With GGA-PBEsol, we obtain for ScAgTe2 in P-421m a lowest Γ-point phonon frequency excluding acoustic modes (imaginary reported as negative) of 45.86 cm-1, an average linear thermal expansion coefficient at room temperature of 14.93 ppm/°C, a CTE perpendicular to c at room temperature of 32.51 ppm/°C, a c-axis coefficient of thermal expansion (CTE) at room temperature of -20.23 ppm/°C, a Grüneisen constant γ at room temperature of 1.533 and a Cp (300 K) of 98.64 J/(mol K). With GGA-PBEsol, we obtain for Y3Al in Pm-3m a lowest Γ-point phonon frequency excluding acoustic modes (imaginary reported as negative) of 114.2 cm-1, an average linear thermal expansion coefficient at room temperature of 12.63 ppm/°C, a Grüneisen constant γ at room temperature of 1.274, a Cp (300 K) of 100.88 J/(mol K) and an entropy at 298.15 K of 159.76 J/(mol K). With PET-OMAD-S (machine-learned potential), we obtain for In2AsSb in Pmm2 a lowest Γ-point phonon frequency excluding acoustic modes (imaginary reported as negative) of 31.39 cm-1, an average linear thermal expansion coefficient at room temperature of 4.767 ppm/°C, a Grüneisen constant γ at room temperature of 0.516, a Cp (300 K) of 96.28 J/(mol K) and an entropy at 298.15 K of 171.20 J/(mol K). With PET-OMAD-S (machine-learned potential), we obtain for SiSnO4 in P21/c a lowest Γ-point phonon frequency excluding acoustic modes (imaginary reported as negative) of 136.6 cm-1, an average linear thermal expansion coefficient at room temperature of 5.573 ppm/°C, a Grüneisen constant γ at room temperature of 1.242, a Cp (300 K) of 102.00 J/(mol K) and an entropy at 298.15 K of 83.16 J/(mol K). With PET-OMAD-S (machine-learned potential), we obtain for Cu2ZnSnSe4 in I-42m, #121 a lowest Γ-point phonon frequency excluding acoustic modes (imaginary reported as negative) of 59.15 cm-1, an average linear thermal expansion coefficient at room temperature of 8.156 ppm/°C, a Grüneisen constant γ at room temperature of 0.883, a Cp (300 K) of 191.84 J/(mol K) and an entropy at 298.15 K of 309.28 J/(mol K). Experiment gives Cu2ZnSnSe4 (I-4) a linear thermal expansion coefficient of 11.3 10⁻⁶/K (300 to 773 K, high-temperature powder XRD). Calculations on CuHg2BS4 in I-4, #82 with PET-OMAD-S (machine-learned potential) yield a lowest Γ-point phonon frequency excluding acoustic modes (imaginary reported as negative) of 38.62 cm-1, an average linear thermal expansion coefficient at room temperature of 7.419 ppm/°C, a Grüneisen constant γ at room temperature of 0.922, a Cp (300 K) of 174.32 J/(mol K) and an entropy at 298.15 K of 257.68 J/(mol K). Calculations on Ag3Ge in Pm-3m, #221 with LDA yield a lowest Γ-point phonon frequency excluding acoustic modes (imaginary reported as negative) of 89.55 cm-1, an average linear thermal expansion coefficient at room temperature of 19.12 ppm/°C, a Grüneisen constant γ at room temperature of 2.817, a Cp (300 K) of 103.04 J/(mol K) and an entropy at 298.15 K of 177.04 J/(mol K). Calculations on BaAs2P in C2/m, #12 with r²SCAN yield a lowest Γ-point phonon frequency excluding acoustic modes (imaginary reported as negative) of 55.16 cm-1, an average linear thermal expansion coefficient at room temperature of 13.15 ppm/°C, a Grüneisen constant γ at room temperature of 1.143, a Cp (300 K) of 94.36 J/(mol K) and an entropy at 298.15 K of 147.24 J/(mol K). Calculations on Ti2NbAl5 in I4/mmm with PET-OMAD-S (machine-learned potential) yield a lowest Γ-point phonon frequency excluding acoustic modes (imaginary reported as negative) of 153.9 cm-1, an average linear thermal expansion coefficient at room temperature of 11.72 ppm/°C, a Grüneisen constant γ at room temperature of 1.681, a Cp (300 K) of 180.56 J/(mol K) and an entropy at 298.15 K of 191.68 J/(mol K). Calculations on Mo2RhAl in Pmmm, #47 with GGA-PBEsol yield a lowest Γ-point phonon frequency excluding acoustic modes (imaginary reported as negative) of 97.27 cm-1, an average linear thermal expansion coefficient at room temperature of 7.127 ppm/°C, a Grüneisen constant γ at room temperature of 1.922, a Cp (300 K) of 93.80 J/(mol K) and an entropy at 298.15 K of 113.76 J/(mol K). Calculations on W2MoSi6 in C222, #21 with PET-OMAD-S (machine-learned potential) yield a lowest Γ-point phonon frequency excluding acoustic modes (imaginary reported as negative) of 145.3 cm-1, an average linear thermal expansion coefficient at room temperature of 7.634 ppm/°C, a Grüneisen constant γ at room temperature of 1.802, a Cp (300 K) of 195.30 J/(mol K) and an entropy at 298.15 K of 199.08 J/(mol K). With GGA-PBEsol, we obtain for InGa2AlSb4 in I-4 a lowest Γ-point phonon frequency excluding acoustic modes (imaginary reported as negative) of 47.05 cm-1, an average linear thermal expansion coefficient at room temperature of 5.054 ppm/°C, a Grüneisen constant γ at room temperature of 0.580, a Cp (300 K) of 189.76 J/(mol K) and an entropy at 298.15 K of 310.32 J/(mol K). Calculations on BSi2Bi in I-42d, #122 with r²SCAN yield a lowest Γ-point phonon frequency excluding acoustic modes (imaginary reported as negative) of 85.35 cm-1, an average linear thermal expansion coefficient at room temperature of 4.464 ppm/°C, a Grüneisen constant γ at room temperature of 0.691, a Cp (300 K) of 80.24 J/(mol K) and an entropy at 298.15 K of 93.60 J/(mol K). Calculations on Al3P2As in Pmn21, #31 with GGA-PBEsol yield a lowest Γ-point phonon frequency excluding acoustic modes (imaginary reported as negative) of 78.10 cm-1, an average linear thermal expansion coefficient at room temperature of 2.908 ppm/°C, a Grüneisen constant γ at room temperature of 0.432, a Cp (300 K) of 126.96 J/(mol K) and an entropy at 298.15 K of 142.44 J/(mol K). Calculations on ordered InP0.4As0.4Sb0.2 in Imm2, #44 with GGA-PBEsol yield a lowest Γ-point phonon frequency excluding acoustic modes (imaginary reported as negative) of 33.03 cm-1, an average linear thermal expansion coefficient at room temperature of 3.878 ppm/°C, a Grüneisen constant γ at room temperature of 0.474, a Cp (300 K) of 47.00 J/(mol K) and an entropy at 298.15 K of 76.80 J/(mol K). With r²SCAN, we obtain for MgYPdAg in F-43m, #216 a lowest Γ-point phonon frequency excluding acoustic modes (imaginary reported as negative) of 70.01 cm-1, an average linear thermal expansion coefficient at room temperature of 17.33 ppm/°C, a Grüneisen constant γ at room temperature of 2.123, a Cp (300 K) of 101.12 J/(mol K) and an entropy at 298.15 K of 172.12 J/(mol K). Calculations on ordered Si0.5Ge0.5 in Pnnm, #58 with r²SCAN yield a lowest Γ-point phonon frequency excluding acoustic modes (imaginary reported as negative) of 71.84 cm-1, an average linear thermal expansion coefficient at room temperature of 4.252 ppm/°C, a Grüneisen constant γ at room temperature of 0.648, a Cp (300 K) of 21.44 J/(mol K) and an entropy at 298.15 K of 24.67 J/(mol K). Calculations on ScCu4In in F-43m with r²SCAN yield a lowest Γ-point phonon frequency excluding acoustic modes (imaginary reported as negative) of 111.9 cm-1, an average linear thermal expansion coefficient at room temperature of 13.68 ppm/°C, a Grüneisen constant γ at room temperature of 1.914, a Cp (300 K) of 145.02 J/(mol K) and an entropy at 298.15 K of 201.66 J/(mol K). With GGA-PBEsol, we obtain for ordered MgS0.5Te0.5 in I-42d, #122 a lowest Γ-point phonon frequency excluding acoustic modes (imaginary reported as negative) of 63.29 cm-1, an average linear thermal expansion coefficient at room temperature of 3.897 ppm/°C, a Grüneisen constant γ at room temperature of 0.392, a Cp (300 K) of 45.62 J/(mol K) and an entropy at 298.15 K of 65.16 J/(mol K). Calculations on monoclinic BaCO3 with GGA-PBEsol yield a lowest Γ-point phonon frequency excluding acoustic modes (imaginary reported as negative) of 63.43 cm-1, an average linear thermal expansion coefficient at room temperature of 16.13 ppm/°C, a Grüneisen constant γ at room temperature of 1.185, a Cp (300 K) of 85.25 J/(mol K) and an entropy at 298.15 K of 114.75 J/(mol K). In experiments on BaCO3 (Pnma), the linear thermal expansion coefficient is 23.2 10⁻⁶/K (powder, 298 to 1067 K, synchrotron X-ray diffraction). In experiments on BaCO3 (orthorhombic, Pnma), the standard entropy is 112 J/(mol K). In experiments on BaCO3 (witherite, Pnma), the heat capacity is 85 J/(mol K) (296 K). With PET-OMAD-S (machine-learned potential), we obtain for CaAg2La in Fm-3m, #225 a lowest Γ-point phonon frequency excluding acoustic modes (imaginary reported as negative) of 65.00 cm-1, an average linear thermal expansion coefficient at room temperature of 15.76 ppm/°C, a Grüneisen constant γ at room temperature of 1.432, a Cp (300 K) of 99.84 J/(mol K) and an entropy at 298.15 K of 191.76 J/(mol K). With PET-OMAD-S (machine-learned potential), we obtain for Na2CdPb in F-43m, #216 a lowest Γ-point phonon frequency excluding acoustic modes (imaginary reported as negative) of 75.31 cm-1, an average linear thermal expansion coefficient at room temperature of 39.25 ppm/°C, a Grüneisen constant γ at room temperature of 1.858, a Cp (300 K) of 103.92 J/(mol K) and an entropy at 298.15 K of 191.12 J/(mol K). Calculations on MgYAuAg in F-43m, #216 with PET-OMAD-S (machine-learned potential) yield a lowest Γ-point phonon frequency excluding acoustic modes (imaginary reported as negative) of 68.72 cm-1, an average linear thermal expansion coefficient at room temperature of 16.51 ppm/°C, a Grüneisen constant γ at room temperature of 1.994, a Cp (300 K) of 99.08 J/(mol K) and an entropy at 298.15 K of 171.88 J/(mol K). With GGA-PBEsol, we obtain for TiTaAl2 in Cmmm, #65 a lowest Γ-point phonon frequency excluding acoustic modes (imaginary reported as negative) of 124.9 cm-1, an average linear thermal expansion coefficient at room temperature of 7.921 ppm/°C, a Grüneisen constant γ at room temperature of 1.450, a Cp (300 K) of 92.32 J/(mol K) and an entropy at 298.15 K of 107.40 J/(mol K). With GGA-PBEsol, we obtain for PdAu in Pmma a lowest Γ-point phonon frequency excluding acoustic modes (imaginary reported as negative) of 53.81 cm-1, an average linear thermal expansion coefficient at room temperature of 11.57 ppm/°C, a Grüneisen constant γ at room temperature of 2.521, a Cp (300 K) of 50.60 J/(mol K) and an entropy at 298.15 K of 81.64 J/(mol K). With r²SCAN, we obtain for VPtGa in F-43m, #216 a lowest Γ-point phonon frequency excluding acoustic modes (imaginary reported as negative) of 204.9 cm-1, an average linear thermal expansion coefficient at room temperature of 6.869 ppm/°C, a Grüneisen constant γ at room temperature of 1.575, a Cp (300 K) of 70.05 J/(mol K) and an entropy at 298.15 K of 91.44 J/(mol K). With GGA-PBEsol, we obtain for NiGe in P213 a lowest Γ-point phonon frequency excluding acoustic modes (imaginary reported as negative) of 80.83 cm-1, an average linear thermal expansion coefficient at room temperature of 16.82 ppm/°C, a Grüneisen constant γ at room temperature of 2.492, a Cp (300 K) of 49.94 J/(mol K) and an entropy at 298.15 K of 70.70 J/(mol K). With PET-OMAD-S (machine-learned potential), we obtain for Ga2AlPAs2 in Cm, #8 a lowest Γ-point phonon frequency excluding acoustic modes (imaginary reported as negative) of 76.12 cm-1, an average linear thermal expansion coefficient at room temperature of 4.238 ppm/°C, a Grüneisen constant γ at room temperature of 0.521, a Cp (300 K) of 135.18 J/(mol K) and an entropy at 298.15 K of 181.26 J/(mol K). Calculations on NaNbS2 in P63/mmc, #194 with PET-OMAD-S (machine-learned potential) yield a lowest Γ-point phonon frequency excluding acoustic modes (imaginary reported as negative) of 51.45 cm-1, an average linear thermal expansion coefficient at room temperature of 12.07 ppm/°C, a CTE perpendicular to c at room temperature of 5.824 ppm/°C, a c-axis coefficient of thermal expansion (CTE) at room temperature of 24.58 ppm/°C, a Grüneisen constant γ at room temperature of 1.321 and a Cp (300 K) of 89.76 J/(mol K). With PET-OMAD-S (machine-learned potential), we obtain for ordered InAs0.8Sb0.2 in I-4m2, #119 a lowest Γ-point phonon frequency excluding acoustic modes (imaginary reported as negative) of 37.31 cm-1, an average linear thermal expansion coefficient at room temperature of 5.213 ppm/°C, a Grüneisen constant γ at room temperature of 0.574, a Cp (300 K) of 47.92 J/(mol K) and an entropy at 298.15 K of 82.54 J/(mol K). Calculations on Ta3Ru in Fm-3m, #225 with GGA-PBEsol yield a lowest Γ-point phonon frequency excluding acoustic modes (imaginary reported as negative) of 161.8 cm-1, an average linear thermal expansion coefficient at room temperature of 6.019 ppm/°C, a Grüneisen constant γ at room temperature of 1.799, a Cp (300 K) of 97.76 J/(mol K) and an entropy at 298.15 K of 137.84 J/(mol K). Calculations on BeCd2STe2 in I-4m2, #119 with PET-OMAD-S (machine-learned potential) yield a lowest Γ-point phonon frequency excluding acoustic modes (imaginary reported as negative) of 46.89 cm-1, an average linear thermal expansion coefficient at room temperature of 6.913 ppm/°C, a Grüneisen constant γ at room temperature of 0.745, a Cp (300 K) of 138.30 J/(mol K) and an entropy at 298.15 K of 221.82 J/(mol K).